Calculated properties

Compound; Symmetry; Case; Theory; Remark; Result; measured
KCuTiS3; P21/m; -; DFT (r2SCAN); -; VB1–VB2 splitting 0.25 eV; -
Na2VCl5; C2/m; -; hybrid DFT (HSE06); -; calculated minimum direct energy gap 3.01 eV; -
Sc4SeS4; C2/m; -; DFT (r2SCAN); -; net magnetic moment μ 0.00 μB per atom; -
Ga (001) contact on K2PdCl6 (111); -; -; r2SCAN+rVV10 with HSE06 band edges; this method failed a lab check: a barrier's change between two metals on one substrate; "barrier height ΦBn 0.33 eV; barrier height ΦBp 1.80 eV"; -
V5GaSi2; I4/mcm; -; DFT (r2SCAN); -; atomic volume 13.3 Å3/atom; -
SrTa4O11; P6322; Pd substituting for Ta (site 1 of 2), 1 in 8; TASK; -; "cell spin magnetic moment 1.015 μB; largest on-site spin moment 0.275 μB"; -
Mg2Ir4In2B; I4/mmm; -; DFT (r2SCAN); -; "shear modulus of elasticity 65.9 GPa; Young's modulus E 175 GPa; lateral contraction ratio ν 0.33; D_calc 12.8 g cm⁻³; incompressibility K 169 GPa; AU 0.88"; -
Sr2CuGa3; Fmmm; -; DFT (r2SCAN); -; "shear modulus of elasticity 27.2 GPa; Young's modulus E 68.3 GPa; lateral contraction ratio ν 0.26; D_calc 5.02 g cm⁻³; incompressibility K 44.6 GPa; AU 0.51"; -
Pr3Mn4Sn4; Immm; (0 1 1) surface plane, terminated by Pr over Mn and Sn; DFT (r2SCAN); -; surface energy γ 0.96 J/m2; -
hexagonal FeGe; -; -; DFT (r2SCAN); -; bulk elastic modulus 116 GPa; bulk modulus 135 GPa (hexagonal kagome parent cell, single crystal, high-pressure single-crystal XRD)
MoNbAs3; C2/m; biaxially strained by -2.4% in the (100) plane, cell otherwise fixed; hybrid DFT (HSE06); -; electronic density of states near the Fermi level (within about 0.2 eV) 0.360 states/eV per atom; -
BN (110) (zinc blende structure)–NiAl (110) interface; -; -; r2SCAN+rVV10 with HSE06 band edges; -; barrier height ΦBn 3.09 eV; -